compound, symmetry, system, method, volume [Å³ per atom], experiment
AlGa3PAs3, Pmm2, -, r²SCAN, 22.2, -
AgLu2C, R-3m, -, MACE-MPA-0 (machine-learned potential), 19.5, -
Al2Te2BrI, Cm, -, optPBE-vdW, 36.6, -
Eu2H3Br, P-3m1, -, r²SCAN, 16.9, -
VMo2WC4, Pmm2, -, r²SCAN, 10.1, -
chalcopyrite ZnSiN2, -, at 3 GPa, PET-MAD-S 1.6+D3(BJ) (machine-learned potential), 10.0, -
antifluorite K2S, -, -, HSE06+D3, 31.6, volume = 33.65 Å³/atom (diffraction)
InCu6NaO8, Pm-3, -, r²SCAN+U, 10.5, -